Within r²SCAN, BN in F-43m (+2.25% shear strain between [110] and [001]) is found to have a lowest zone-centre optic mode frequency (negative when imaginary) of 1008 cm⁻¹, a lattice thermal conductivity (κ$_{xx}$ + κ$_{yy}$ + κ$_{zz}$)/3 at room temperature of 796.0 W/m·K and a κ$_{l}$,avg (300 K, no isotope scattering) of 1780 W/m·K. As measured, unstrained BN (F-43m) has a thermal conductivity of 760 W/(m K) (300 K).

Within GGA-PBEsol, MgScPt$_{2}$Ga$_{2}$ in P$\bar{3}$m1, trigonal is found to have a lowest zone-centre optic mode frequency (negative when imaginary) of 24.90 cm⁻¹.